| crystal | space group | system | method | remark | result | measured |
|---|---|---|---|---|---|---|
| Sr3MoO6 | P21/c | - | HSE06 | - | electronic dielectric constant 3.96; refractive index 1.99; birefringence 0.031; sub-gap reflectivity R 0.109; clamped-ion polarisability 17.4 Å³ per formula unit | - |
| BaCa$_{2}$F$_{8}$ | C2/m | - | r2SCAN | has imaginary modes | electronic dielectric constant 2.86; refractive index 1.69; birefringence 0.475; sub-gap reflectivity R 0.066; clamped-ion polarisability 14.8 Å³ per formula unit; maximum polar-mode LO frequency ω$_{LO}$ 524 1/cm | - |
| K$_{6}$MnTe$_{4}$ | P6$_{3}$mc | - | r²SCAN+rVV10 and HSE06 | - | electronic dielectric constant 3.80; ε$_{ionic}$ 2.86; refractive index 1.95; birefringence 0.029; sub-gap reflectivity R 0.104; clamped-ion polarisability 49.1 Å³ per formula unit | - |
| Te$_{4}$O$_{9}$ | R$\bar{3}$ | - | HSE06 | - | electronic dielectric constant 4.39; refractive index 2.10; birefringence 0.321; sub-gap reflectivity R 0.125; clamped-ion polarisability 23.0 Å³ per formula unit | - |
| ZnC$_{4}$O$_{4}$·2H$_{2}$O | C2/c | - | HSE06 | - | electronic dielectric constant 2.64; refractive index 1.62; birefringence 0.290; sub-gap reflectivity R 0.057; clamped-ion polarisability 12.8 Å³ per formula unit | - |
| MgRh$_{2}$SnO$_{6}$ | R3 | - | HSE06 | - | electronic dielectric constant 5.86; refractive index 2.42; birefringence 0.038; sub-gap reflectivity R 0.172; clamped-ion polarisability 16.1 Å³ per formula unit | - |
| gamma-Li$_{3}$PS$_{4}$ | - | - | r2SCAN | - | electronic dielectric constant 3.86; ε$_{ionic}$ 2.47; refractive index 1.97; birefringence 0.024; sub-gap reflectivity R 0.106; clamped-ion polarisability 18.3 Å³ per formula unit | - |
| LiGaO$_{2}$ | Pna2$_{1}$ | - | HSE06 | - | electronic dielectric constant 2.98; refractive index 1.73; birefringence 0.027; sub-gap reflectivity R 0.071; clamped-ion polarisability 4.08 Å³ per formula unit | electronic permittivity = 3.017 (along c, ellipsometry), refractive index = 1.7702 (single crystal, at 410 nm, least principal value) |
| Ba3In2(PO4)4 | P21/c | - | HSE06 | - | electronic dielectric constant 2.86; refractive index 1.69; birefringence 0.015; sub-gap reflectivity R 0.066; clamped-ion polarisability 32.3 Å³ per formula unit | - |
| LiTaWO$_{6}$ | R3 | - | r2SCAN | - | electronic dielectric constant 5.11; lowest Γ-point optical vibrational wavenumber 118 1/cm; maximum phonon frequency ω$_{max}$ at Γ (with NAC) 995 1/cm; mean wavenumber of the polar vibrational modes 151 1/cm | - |
| Mg2VO3 | Immm | - | HSE06 | - | electronic dielectric constant 3.69; refractive index 1.92; birefringence 0.100; sub-gap reflectivity R 0.099; clamped-ion polarisability 6.48 Å³ per formula unit | - |
| Al$_{2}$SiO$_{4}$F$_{2}$ | Pnma | - | HSE06 | - | electronic dielectric constant 2.55; refractive index 1.60; birefringence 0.010; sub-gap reflectivity R 0.053; clamped-ion polarisability 6.99 Å³ per formula unit | refractive index = 1.62 (topaz, at 589 nm, colorless gem), size of the birefringence = 0.008 (topaz, at 589 nm) |
| Rb$_{2}$HfO$_{3}$ | Cmc2$_{1}$ | - | r²SCAN0 | - | electronic dielectric constant 2.47; lowest Γ-point optical vibrational wavenumber 54 1/cm; maximum phonon frequency ω$_{max}$ at Γ (with NAC) 822 1/cm | - |
| Ag3InF8 | P1 | - | HSE06 | - | electronic dielectric constant 4.82; refractive index 2.20; birefringence 1.039; sub-gap reflectivity R 0.140; clamped-ion polarisability 27.3 Å³ per formula unit | - |
| Mg2SiO4 | Fd-3m | - | r2SCAN | - | electronic dielectric constant 2.90; ε$_{ionic}$ 4.64; refractive index 1.70; birefringence 0.000; sub-gap reflectivity R 0.068; clamped-ion polarisability 6.06 Å³ per formula unit | Mg2SiO4 (forsterite): refractive index = 1.67 (at 589 nm, single value for birefringent crystal); Mg2SiO4 (forsterite, Pnma): size of the birefringence = 0.035 (at 589 nm) |
| BaCu2(TeO3)2Cl2 | P21 | - | r²SCAN and HSE06 | - | electronic dielectric constant 3.74; ε$_{ionic}$ 6.18; refractive index 1.93; birefringence 0.024; sub-gap reflectivity R 0.101; clamped-ion polarisability 26.1 Å³ per formula unit | - |
| BaLaGaSe4 | P21/m | - | HSE06 | - | electronic dielectric constant 5.96; refractive index 2.44; birefringence 0.104; sub-gap reflectivity R 0.176; clamped-ion polarisability 29.9 Å³ per formula unit | - |
| AmOCl | P4/nmm | - | HSE06 | - | electronic dielectric constant 4.42; refractive index 2.10; birefringence 0.102; sub-gap reflectivity R 0.126; clamped-ion polarisability 6.96 Å³ per formula unit | - |
| CoBr2 | P-3m1 | on the r2SCAN structure | HSE06 | on the structure from r²SCAN | electronic dielectric constant 3.84 | - |
| CsV(SO$_{4}$)$_{2}$ | P$\bar{3}$ | - | r²SCAN+U and HSE06 | - | electronic dielectric constant 2.63; ε$_{ionic}$ 3.78; refractive index 1.62; birefringence 0.041; sub-gap reflectivity R 0.056; clamped-ion polarisability 15.4 Å³ per formula unit | - |
| CaLa$_{2}$SnO$_{6}$ | R$\bar{3}$ | - | HSE06 | - | electronic dielectric constant 3.92; refractive index 1.98; birefringence 0.068; sub-gap reflectivity R 0.108; clamped-ion polarisability 17.0 Å³ per formula unit | - |
| Sr$_{2}$Zn$_{3}$As$_{2}$O$_{2}$ | I4/mmm | - | HSE06 | - | electronic dielectric constant 7.66; refractive index 2.77; birefringence 0.239; sub-gap reflectivity R 0.220; clamped-ion polarisability 26.0 Å³ per formula unit | - |
| Ga$_{4}$GeTe$_{4}$ | I$\bar{4}$ | - | r²SCANh | - | electronic dielectric constant 9.85; lowest Γ-point optical vibrational wavenumber 69 1/cm; maximum phonon frequency ω$_{max}$ at Γ (with NAC) 276 1/cm | - |
| LuYO3 | Pnma | - | HSE06 | - | electronic dielectric constant 3.90; refractive index 1.98; birefringence 0.049; sub-gap reflectivity R 0.107; clamped-ion polarisability 7.90 Å³ per formula unit | - |